Calculated properties

Q: What does SCAN+rVV10 give for Sr3SiO5 (P4/ncc) (remark: doubtful: it includes the strain energy of another functional's geometry)?
A: The formation energy is -3.33 eV/atom.

Task: estimate the HSE result for the (100) CuBS2 surface (P21) (S-terminated, with Cu beneath, from the bulk band edges).
Answer: surface ionization energy 6.09 eV

Q: What does HSE give for Mo4N3 (Cmmm)?
A: The density of states within about 0.2 eV of the Fermi level is 0.308 states/eV per atom.

Q: What does r²SCAN give for CuS2 (Pnnm)?
A: The plasma energy (a) is 5.6 eV, the plasma energy (b) is 4.4 eV and the plasma energy (c) is 4.8 eV.

Q: What does HSE give for BaNi2S4 (P21/m)?
A: The theoretical band gap is 1.97 eV.

Task: estimate the HSE06 + SOC result for NaCdAs (Pnma).
Answer: undoped Seebeck coefficient (a, 300 K) -214 μV/K, undoped Seebeck coefficient (a, 600 K) -126 μV/K, undoped Seebeck coefficient (a, 900 K) -101 μV/K, undoped Seebeck coefficient (b, 300 K) -213 μV/K, undoped Seebeck coefficient (b, 600 K) -128 μV/K and undoped Seebeck coefficient (b, 900 K) -104 μV/K

Task: estimate the GGA-PBEsol result for Ba4Nb2O9 (P63/m).
Answer: theoretical smallest direct gap 3.686 eV

Q: What does r²SCAN give for TiPt8 (I4/mmm)?
A: The absorption of a small sphere in water (400 to 700 nm) is 8.9 μm²/μm³ and the absorption of a small sphere in water (700 to 1350 nm) is 3.2 μm²/μm³.

Q: What does r2SCAN with HSE06 band edges give for Si (111) contacted by NiSi, with Ga segregation (remark: this method failed its lab check)?
A: The electron barrier is 0.61 eV and the hole barrier is 0.51 eV.

Q: What does r²SCAN give for SrCaCoN2 (C2/m)?
A: The elastic constant (C44) is 25.3 GPa, the elastic constant (C55) is 21.9 GPa, the elastic constant (C66) is 30.3 GPa, the elastic constant (C15) is 16.4 GPa, the elastic constant (C25) is -11.5 GPa and the elastic constant (C35) is 21.0 GPa.

Task: estimate the r2SCAN+rVV10 result for Cs2MnPo2 (Ibam).
Answer: electron effective mass 0.29 m_e

Task: estimate the r2SCAN+U result for NbMoO4 (Cmmm).
Answer: formation energy -2.58 eV/atom

Task: estimate the r²SCAN result for Ir3Pt2Ag (Cm) (remark: doubtful: it includes the strain energy of another functional's geometry).
Answer: formation energy 0.15 eV/atom

Q: What does r2SCAN+rVV10 give for Tl4ZrS4 (P-1)?
A: The formation energy is -0.95 eV/atom.

Q: What does GGA-PBEsol give for Y4AgIn (P4/mmm)?
A: The volume is 26.9 Å³/atom.

Task: estimate the r2SCAN+rVV10 result for non-crystalline aluminum tantalum hafnium oxide (Al0.37Ta0.35Hf0.28O1.99) (remark: a learned potential made the glass).
Answer: density 6.88 g/cm³

Task: estimate the r2SCAN+U result for La2Pu2O7 (Fd-3m).
Answer: energy above hull 23 meV/atom and density 8.40 g/cm³

Q: What does r²SCAN give for Zr4C2SbSe (P-6m2)?
A: The absorption of a small sphere in water (400 to 700 nm) is 19 μm²/μm³ and the absorption of a small sphere in water (700 to 1350 nm) is 5.4 μm²/μm³.

Q: What does HSE give for Cs2AgFeCl6 (Fm-3m) (remark: not the ground state)?
A: The theoretical widest gap near the Fermi level is 1.888 eV, the theoretical gap between filled and empty levels is 1.888 eV and the largest spin moment on one atom is 4.173 μB.
Experimentally, it has a band gap of 1.6 eV (cubic double perovskite, UV-Vis diffuse reflectance) and an ordered moment of 3.5 μB (for Fe, 1.5 K, neutron powder diffraction).

Q: What does r²SCAN give for Hf2Ta2C3 (I4/mmm)?
A: The volume is 13.2 Å³/atom.

Q: What does r²SCAN give for BaRh2Sn2 (P21/c)?
A: The formation energy is -0.66 eV/atom.

Q: What does r2SCAN+rVV10 give for C6H5F3N2OS (Pnma)?
A: The electron effective mass is 19.00 m_e.

Q: What does r2SCAN+DMFT at 600 K with a fixed double counting, paramagnetic give for TaCoRu2 (P4/mmm) (double counting: fixed, bands: r2scan, kelvin: 600)?
A: The paramagnet's gap by DMFT is 0.0 eV, the paramagnet's largest lasting local moment along one axis by DMFT is 1.16 μB and the largest instantaneous local moment along one axis by DMFT is 1.72 μB.

Task: estimate the PBE0 result for the C-C pair (C_Al–C_O) in sapphire (Al2O3) (remark: the host may rearrange around C_Al–C_O(+4); a level of C_Al–C_O may be missing).
Answer: binding energy (positive if they attract) (C_Al(+1) + C_O(+3) → C_Al–C_O(+4)) 3.13 eV